triclinic Ag7F5 (P-1, #2) | HSE06 hybrid DFT | volumetric mass density 7.53 g/cm3 | energy above the lowest-energy combination of other phases 37 meV per atom
tetragonal Ca2Cu6Ge6Na (I4/mmm, #139) | r2SCAN meta-GGA | bulk resistivity at room temperature 13.4 μΩ·cm
trigonal ordered Sn1.5Ge0.5C (P3m1, #156) | r2SCAN meta-GGA | heat of formation 0.72 eV/atom
tetragonal Ag2PRbS4 (I-42m, #121) | HSEsol | volume per atom 22.6 Å³ per atom
tetragonal Au2BaGa2 (I4/mmm, #139) | r2SCAN meta-GGA | magnetization M 0.00 μ_B/atom
face-centered cubic Al, at 6 gigapascals | DFT-LDA | calculated energy band gap 0.00 eV; vs lab value: Al (Fm-3m) at ambient pressure: band gap 0 eV (a metal, no gap)
rhombohedral La2Rh17 (R-3m, #166) | r2SCAN meta-GGA | volume per atom 16.0 Å³ per atom
LiNbO3-type MgO3Sn | HSE06 hybrid DFT | calculated min. direct gap 4.26 eV
cubic LiLu (Pm-3m, #221) | r2SCAN meta-GGA | volume per atom 23.8 Å³ per atom
cubic AgBr3Rb (Pm-3m, #221) | r2SCAN+rVV10 | volumetric mass density 4.75 g/cm3 | energy above the lowest-energy combination of other phases -16 meV per atom | cohesive energy Ec 2.72 eV/atom | density of states at the Fermi level 0.26 per eV per atom
InGa3P4 (I-42m), on the lattice of InGa3As4 | DFT (PBEsol) | reciprocal of the direction-averaged inverse hole effective mass 0.106 mₑ
rhombohedral ordered Sc0.5Al0.5N (R-3m, #166), compare: mixture | DFT (PBE) | DFT-PBE atomic volume 9.98 Å³ per atom | PBE formation energy -1.464 eV/atom
orthorhombic Co3La2 (Cmce, #64) | r2SCAN meta-GGA | heat of formation -0.02 eV/atom
orthorhombic B3NbSc (Cmcm, #63) | r2SCAN meta-GGA | volumetric mass density 5.38 g/cm3 | energy above the lowest-energy combination of other phases 26 meV per atom | cohesive energy Ec 6.67 eV/atom | density of states at the Fermi level 0.29 per eV per atom
RbICl2 (Pa-3) | r2SCAN meta-GGA | volume per atom 36.2 Å³ per atom
tetragonal Pd2Th (I4/mmm, #139) | r2SCAN+rVV10 | volumetric mass density 11.93 g/cm3 | energy above the lowest-energy combination of other phases -6 meV per atom | cohesive energy Ec 5.98 eV/atom | density of states at the Fermi level 0.37 per eV per atom
orthorhombic Mn3O10Sr4 (Cmce, #64) | r2SCAN+U | volumetric mass density 5.24 g/cm3 | energy above the lowest-energy combination of other phases 4 meV per atom
trigonal AlGeTe (P-3m1, #164) | r2SCAN+rVV10 | volumetric mass density 4.47 g/cm3 | energy above the lowest-energy combination of other phases -35 meV per atom | cohesive energy Ec 3.77 eV/atom
NiCoF6 (P21/c), transition: Curie | r2SCAN+U fit to orders | Curie-Weiss temperature from energy mapping 179 K | magnon band width W_mag (fit to spin configurations) 104 meV | spin-wave stiffness D from energy mapping 171 meV Å²
rhombohedral RbSe2Y (R-3m, #166) | r2SCAN+rVV10 (remark: without LO-TO splitting) | highest optical phonon frequency at Γ 212 cm⁻¹
Lu4S3Cl6 (P1) | DFT (PBE) | calculated energy band gap 3.19 eV
tetragonal HgIn2Se4 (I-4, #82) | G0W0 with spin-orbit coupling | calculated energy band gap 1.55 eV; vs lab value: band gap 1.58 eV (experimental column of Table 2)
BaAg2Bi2 (I4/mmm) | r2SCAN, from the Fermi surface | average plasma frequency ωp 3.42 eV
La2Y4PdAg2 (I4/mmm), no spin | r2SCAN meta-GGA | volumetric mass density 6.45 g/cm3 | cohesive energy Ec 4.11 eV/atom | density of states at the Fermi level 1.088 per eV per atom
tetragonal Ba2MoO6Ti (P4/mmm, #123), biaxially strained by -1.5% in the (001) plane, cell otherwise fixed | DFT (PBE) | calculated energy band gap 0.00 eV
rhombohedral KO2Y (R-3m, #166) | DFT-LDA | volume per atom 15.1 Å³ per atom
trigonal As2CdO6 (P-31m, #162) | DFT (PBEsol) | lowest Γ-point phonon frequency excluding acoustic modes (imaginary reported as negative) 133.5 cm⁻¹ | average κL at 300 K 10.51 W/m-K | κ_lat ⊥ c at 300 K 12.95 W/m-K
rhombohedral GaLa2O6Y (R-3, #148) | r2SCAN meta-GGA | calculated min. direct gap 4.85 eV
tetragonal FeH2 (I4/mmm, #139) | r2SCAN meta-GGA | volumetric mass density 5.16 g/cm3 | energy above the lowest-energy combination of other phases 182 meV per atom | cohesive energy Ec 2.93 eV/atom
trigonal K3P7 (P31m, #157) | r2SCAN meta-GGA | magnetization M 0.00 μ_B/atom
hexagonal Cl3KV (P6_3/mmc, #194), u: 4.8, double counting: following, kelvin: 600 | PBEsol+DMFT at 600 K with U = 4.8 eV | magnetic-ion character at the poorer band edge in DMFT, set to 0 if gapless or if a wide band determines the gap 87 %
hexagonal KPZn (P-6m2, #187) | AM05 | electron effective mass 0.14 mₑ